hybrid DFT (HSE06) run on hexagonal Tl₃TaO₄ (space group P6₃, No. 173) finished: formation energy = -1.64 eV atom⁻¹
r²SCAN+rVV10 run on hexagonal Cs₂Nb₃Re₃Se₆ (space group P6̄, No. 174) finished: density ρ = 7.27 g cm⁻³, cohesive energy per atom = 5.28 eV atom⁻¹
hybrid DFT (HSE06) run on trigonal Ge₂SiO₆ (space group P3̄1m, No. 162) finished: computed lowest direct bandgap = 4.28 eV
r²SCAN with the coupling to phonons run on orthorhombic Sr₂Rh₃Ir₂B₄ (space group Fmmm, No. 69) finished: linear specific heat coefficient at the r2SCAN level = 20.53 mJ/(mol K²)
r²SCAN+D4 run on monoclinic Li₂YBiI₆ (space group P2₁/m, No. 11) finished: density ρ = 4.62 g cm⁻³
hybrid DFT (HSE06) run on orthorhombic AgAuS (space group Pbcm, No. 57) finished: computed lowest direct bandgap = 1.30 eV
PET-MAD-S 1.6 (machine-learned potential) run on cubic BAs (space group F-43m), +1.2% uniaxial strain along [111] finished: minimum optical phonon frequency ω_min at the Γ point (imaginary modes negative) = 661.2 cm^-1, average κ_L at 300 K = 1194 W m⁻¹ K⁻¹, lattice thermal conductivity perpendicular to the c axis at 300 K = 1195 W m⁻¹ K⁻¹, phonon thermal conductivity along the c-axis at 300 K = 1192 W m⁻¹ K⁻¹, mean κ_lat of the monoisotopic crystal at T = 300 K = 1365 W m⁻¹ K⁻¹; vs observed: unstrained BAs (F-43m): thermal conductivity 1500 W/(m K) (295 K, nanosecond TDTR); unstrained BAs (zincblende, F-43m): thermal conductivity 1160 W/(m K) (single crystal, 298 K, natural boron, highest of many spots, time-domain thermoreflectance), thermal conductivity 1300 W/(m K) (single crystal, 298 K)
hybrid DFT (HSE06) run on LiSrP (space group P-6m2) finished: computed band gap = 1.44 eV